First-principles data

We ran r2SCAN on Mg₃K₂H₈ (space group C2/m) and found that its Bader volume averaged over K sites is 22.7 Å³, its Bader volume averaged over Mg sites is 6.0 Å³ and its Bader volume averaged over H sites is 15.5 Å³. We ran r2SCAN + spin-orbit coupling on mobile holes (h⁺) in layered double perovskite CdCs₄Sb₂Cl₁₂ and found that its absolute Seebeck coefficient S(T = 600 K) at doping level N = 1e+18 cm⁻³ is 698 μV K⁻¹, its absolute Seebeck coefficient S(T = 600 K) at doping level N = 1e+19 cm⁻³ is 500 μV K⁻¹, its absolute Seebeck coefficient S(T = 600 K) at doping level N = 1e+20 cm⁻³ is 301 μV K⁻¹ and its absolute Seebeck coefficient S(T = 600 K) at doping level N = 1e+21 cm⁻³ is 99 μV K⁻¹. We ran r2SCAN on BaZn5 (space group Cmcm) and found that its ρ × λ (worst axis) is 25.8 ×10⁻¹⁶ Ω m². We ran r2SCAN on Pb3SnS4 (space group C2/c) (-1.5% uniaxial strain along [001], other dimensions held) and found that its total energy per atom referenced to zero strain is 2.002 meV/atom and its uniaxial tensile stress (negative in compression) is -1.566 GPa. When GaReSi (space group P4/nmm) (temperature: 600 K) is calculated with r2SCAN, the ω at 50% κph accumulation is 104 cm-1 and the ω at 90% κph accumulation is 195 cm-1. When a missing Li atom in TaLi₇O₆ (space group R3) (crystallographic site 9b, atomic coordinates (0.02, 0.73, 0.56)) is calculated with r2SCAN with HSE06 band edges (remark: further charges may be stable), the no-phonon line energy for electron trapping by the defect in charge state 0 is 4.64 eV, the reorganisation energy λ for electron capture by a centre of charge 0 is 1.39 eV, the mean phonon energy of the q → q − 1 electron-capture transition with q = 0 is 64 meV, the lower bound on the HR factor for electron capture at charge 0 is 21.7, the classical barrier for nonradiative electron capture in the 0 charge state is 1.89 eV and the peak photon energy emitted if electron capture by the 0 charge state is radiative is 3.25 eV. We ran HSE06 on NbMnLi₃O₆ (space group C2) and found that its largest absolute integrated magnetization in any Mn atomic sphere is 2.63 μB. We ran r2SCAN+rVV10 with HSE06 band edges on the Te self-interstitial in Sb₂Te₂S (space group R-3m) (growth conditions most conducive to defect formation) (remark: further charges may be stable) and found that its formation energy for EF in the middle of the band gap is 2.10 eV. When RbLaN₄H₈ (space group C2/c) is calculated with r2SCAN, the minimum nitrogen–hydrogen bond distance d_min is 1.02 Å, the minimum lanthanum–nitrogen bond distance d_min is 2.50 Å and the minimum rubidium–nitrogen bond distance d_min is 3.08 Å. When Sn₂Ba₃P₄ (space group P2₁/c) is calculated with r2SCAN+rVV10, the atomic volume is 30.8 A^3/atom. In the lab, Sn2Ba3P4 (P21/c) shows a volume of 30.63 Å³/atom (diffraction). We ran r2SCAN+rVV10 on UICl₂ (space group Cmcm) and found that its Bader volume averaged over U sites is 21.2 Å³, its Bader volume averaged over I sites is 40.7 Å³ and its Bader volume averaged over Cl sites is 25.1 Å³. We ran HSE06 on FeNi₆Sb (space group Cmmm) (remark: doubtful) and found that its minimum optical phonon frequency ω_min at the Γ point (imaginary modes negative) is 99.04 cm-1. When a Ti₉Hf₃Na₄N₁₆(10-3) slab (space group Pm) is calculated with r2SCAN, the E_surf is 1.21 J/m². We ran HSE06 on I incorporated on the Se sublattice in BaAsSe₃ (space group P2₁/c) (Wyckoff 4e, x = 0.36, y = 0.5, z = 0.27) and found that its donor level (0/+1) above Ev is 1.37 eV, its donor level (0/+1) below Ec is 1.05 eV, its acceptor level (-1/0) above Ev is 1.41 eV and its acceptor level (-1/0) below Ec is 1.01 eV. We ran HSE06 on neutral W on the Mo site in Mo₂W₅ (space group R-3m) (28-atom host supercell) and found that its DOS near EF (about ±0.4 eV) is 0.357 states/eV per atom. When kappa-phase Mo₄Zr₉O₃ is calculated with HSE06, the formation energy from the elements is -1.13 eV/atom. When Ag₂BrClF (space group C2/m) is calculated with r2SCAN+rVV10, the Bader volume averaged over Ag sites is 17.5 Å³, the Bader volume averaged over Br sites is 30.3 Å³, the Bader volume averaged over Cl sites is 28.3 Å³ and the Bader volume averaged over F sites is 13.2 Å³. When CaLaH5 (space group P4/mmm) is calculated with PBEsol, the atomic volume is 11.3 A^3/atom. When Au₃PtSr₂ (space group Pmm2) is calculated with r2SCAN, the interband imaginary permittivity ε″ at 3 eV is 11 and the interband imaginary permittivity ε″ at 5 eV is 4.6. We ran r2SCAN on Ni₆Nb₅Ta₂ (space group R-3m) and found that its atomic volume is 14.3 A^3/atom. We ran r2SCAN on Ga₅Zn₂La (space group Immm) and found that its absolute value of eQV_zz/h at the zinc nucleus is 5.86 MHz and its frequency of the uppermost Zn NQR line is 1.72 MHz. We ran r2SCAN on CuNi₈Ca₃ (space group R3m) and found that its Bader volume averaged over Ca sites is 12.0 Å³, its Bader volume averaged over Ni sites is 14.8 Å³ and its Bader volume averaged over Cu sites is 14.8 Å³. We ran r2SCAN on FeYbOSe (space group P6₃mc) and found that its E above hull is 161 meV/atom, its E_coh is 4.84 eV/atom, its volumetric mass density is 7.52 g/cm^3 and its SOC-corrected formation energy is -1.823 eV/atom. We ran r2SCAN on InGa2AlSb4 (space group P-42m) (+1% biaxial strain in the (001) plane) and found that its computed VBM–CBM gap is 0.33 eV.